Calculated properties

crystal & space group & case & functional & result & expt. \\
\hline
sodium tin arsenide (NaSn2As2) & R-3m, rhombohedral & - & PBEsol with the coupling to phonons & Sommerfeld constant γ 6.76 mJ/(mol K²) & Sommerfeld coefficient = 3.97 mJ/(mol K²) (by relaxation calorimetry, on single crystals) \\
zircon-type ScPO4 & I41/amd & - & r2SCAN, quasi-harmonic to first order, at constant pressure, with the electrons' part, if any & constant-pressure heat capacity Cp at 300 K computed with the r2SCAN functional 97.2 J/(mol K) & heat capacity = 93.05 J/(mol K) (298 K) \\
CsCl-type FeTi & - & - & PET-OMAD-S (machine-learned potential) & linear CTE α_avg (300 K) 9.144 10⁻⁶/K; thermodynamic Grüneisen parameter γth at 300 K 1.692; molar heat capacity at constant pressure and 300 K 45.60 J/(mol K); entropy at 298.15 K 49.68 J/(mol K) & heat capacity = 46.75 J/(mol K) (298 K), standard entropy = 52.72 J/(mol K) (298 K) \\
Li2ZnGe & F-43m & - & PBEsol & lowest optical-branch frequency at the BZ center (negative for an imaginary mode) 170.0 cm-1; linear CTE α_avg (300 K) 23.97 10⁻⁶/K; thermodynamic Grüneisen parameter γth at 300 K 1.508; molar heat capacity at constant pressure and 300 K 91.56 J/(mol K); entropy at 298.15 K 110.00 J/(mol K) & - \\
calcium gallium tin hydride (CaGaSnH) & P3m1, trigonal & - & PBEsol & linear CTE α_avg (300 K) 16.95 10⁻⁶/K; thermodynamic Grüneisen parameter γth at 300 K 1.290; molar heat capacity at constant pressure and 300 K 82.48 J/(mol K); entropy at 298.15 K 122.00 J/(mol K) & - \\
lithium vanadium sulfide (LiV3S6) & P-1, triclinic & double counting: fixed, kelvin: 600 & PBEsol+DMFT at 600 K with a fixed double counting & magnetic-ion PDOS normalized to the total DOS at the poorer DMFT gap edge (0 when the gap is absent or determined by a wide band) 0.0 %; electronic heat capacity coefficient by DMFT 47 mJ/(mol K²) & - \\
yttrium zirconium oxide (Y2ZrO5) & P21/c, monoclinic & - & a learned potential, harmonic, at constant volume, on a structure that the potential relaxed and DFT didn't & harmonic heat capacity at 298 K by a learned potential 156.8 J/(mol K) & - \\
WC-type ZrS & P-6m2, hexagonal & - & PET-OMAD-S (machine-learned potential) & lowest optical-branch frequency at the BZ center (negative for an imaginary mode) 320.8 cm-1; linear CTE α_avg (300 K) 7.358 10⁻⁶/K; thermodynamic Grüneisen parameter γth at 300 K 1.447; molar heat capacity at constant pressure and 300 K 44.62 J/(mol K); entropy at 298.15 K 48.04 J/(mol K) & - \\
palladium gold thallium selenide (Pd3AuTl2Se) & P4/nmm, tetragonal & - & a learned potential, harmonic, at constant volume, on a structure that the potential relaxed and DFT didn't & harmonic heat capacity at 298 K by a learned potential 170.8 J/(mol K) & - \\
CsCl-type RuZr & - & - & PBEsol & linear CTE α_avg (300 K) 6.416 10⁻⁶/K; thermodynamic Grüneisen parameter γth at 300 K 1.645; molar heat capacity at constant pressure and 300 K 47.94 J/(mol K); entropy at 298.15 K 63.36 J/(mol K) & - \\
alpha-Li2O & - & - & PET-OMAD-S (machine-learned potential) & linear CTE α_avg (300 K) 20.75 10⁻⁶/K; thermodynamic Grüneisen parameter γth at 300 K 1.363; molar heat capacity at constant pressure and 300 K 53.79 J/(mol K); entropy at 298.15 K 36.60 J/(mol K) & linear thermal expansion coefficient = 33.6 10⁻⁶/K (298 to 1273 K), heat capacity = 54.1 J/(mol K) (298 K), standard entropy = 37.57 J/(mol K) (298 K) \\
Ca3CoAlO6 & R-3c & element: Ca & a learned potential, harmonic, at constant volume, on a structure that the potential relaxed and DFT didn't & harmonic heat capacity at 298 K by a learned potential 206 J/(mol K) & - \\
L12 In3Sc & - & - & PBEsol & lowest optical-branch frequency at the BZ center (negative for an imaginary mode) 90.00 cm-1; linear CTE α_avg (300 K) 18.81 10⁻⁶/K; thermodynamic Grüneisen parameter γth at 300 K 2.009; molar heat capacity at constant pressure and 300 K 101.60 J/(mol K); entropy at 298.15 K 169.68 J/(mol K) & - \\
niccolite (NiAs) & - & - & PBEsol & lowest optical-branch frequency at the BZ center (negative for an imaginary mode) 114.0 cm-1; linear CTE α_avg (300 K) 12.20 10⁻⁶/K; basal-plane linear expansion coefficient α⊥ at 300 K 10.85 10⁻⁶/K; linear thermal expansivity along c at 300 K 14.89 10⁻⁶/K; thermodynamic Grüneisen parameter γth at 300 K 1.972; molar heat capacity at constant pressure and 300 K 48.76 J/(mol K) & - \\
Ti2Na2As2H & I4/mmm, tetragonal & element: H & PBEsol, harmonic, at constant volume & harmonic Cv(298 K) from PBEsol 146.3 J/(mol K) & - \\
rock-salt SnAs & - & - & r2SCAN with the coupling to phonons & r2SCAN Sommerfeld coefficient 2.25 mJ/(mol K²) & Sommerfeld coefficient = 2.18 mJ/(mol K²) \\
layered perovskite Sr2RuO4 & I4/mmm & double counting: following, kelvin: 600 & PBEsol+DMFT at 600 K & magnetic-ion PDOS normalized to the total DOS at the poorer DMFT gap edge (0 when the gap is absent or determined by a wide band) 0.0 %; electronic heat capacity coefficient by DMFT 21.0 mJ/(mol K²) & Sr2RuO4 (I4/mmm): Sommerfeld coefficient = 38.22 mJ/(mol K²) (from 1.5 to 7 K, from the heat capacity, on a single crystal) \\
barium vanadium sulfide (BaV3S6) & P-31m, trigonal & double counting: fixed, kelvin: 600 & PBEsol+DMFT at 600 K with a fixed double counting & magnetic-ion PDOS normalized to the total DOS at the poorer DMFT gap edge (0 when the gap is absent or determined by a wide band) 0.0 %; electronic heat capacity coefficient by DMFT 44 mJ/(mol K²) & - \\
KCsAs2O6 & P21, monoclinic & - & PET-MAD, harmonic (on a structure that the potential relaxed and DFT didn't) & upper-to-lower edge frequency ratio of the lowest phonon band gap (machine-learning potential, 1 if no gap) 1.07; zero-point energy from a machine-learned potential 62.8 meV atom⁻¹; S_vib (298 K, MLIP) 275 J/(mol K); harmonic heat capacity at 298 K by a learned potential 193 J/(mol K) & - \\
NbRuSi & F-43m & - & PET-OMAD-S (machine-learned potential) & lowest optical-branch frequency at the BZ center (negative for an imaginary mode) 190.6 cm-1; linear CTE α_avg (300 K) 9.001 10⁻⁶/K; thermodynamic Grüneisen parameter γth at 300 K 2.204; molar heat capacity at constant pressure and 300 K 70.74 J/(mol K); entropy at 298.15 K 92.97 J/(mol K) & - \\
gallium oxide (GaO) & P21/m, monoclinic & - & a learned potential, harmonic, at constant volume, on a structure that the potential relaxed and DFT didn't & harmonic heat capacity at 298 K by a learned potential 39.0 J/(mol K) & - \\
gadolinium iridium hydride (GdIrH6) & F-43m, cubic & element: H & a learned potential, harmonic, at constant volume, on a structure that the potential relaxed and DFT didn't & harmonic heat capacity at 298 K by a learned potential 84.8 J/(mol K) & - \\
wurtzite ZnSe & - & - & PET-OMAD-S (machine-learned potential) & entropy at 298.15 K 72.76 J/(mol K) & ZnSe (F-43m): standard entropy = 16.8 cal/(mol K) (298 K) \\
Pt3Au & Pm-3m & - & PBEsol & linear CTE α_avg (300 K) 9.146 10⁻⁶/K; thermodynamic Grüneisen parameter γth at 300 K 2.643; molar heat capacity at constant pressure and 300 K 101.92 J/(mol K); entropy at 298.15 K 166.28 J/(mol K) & - \\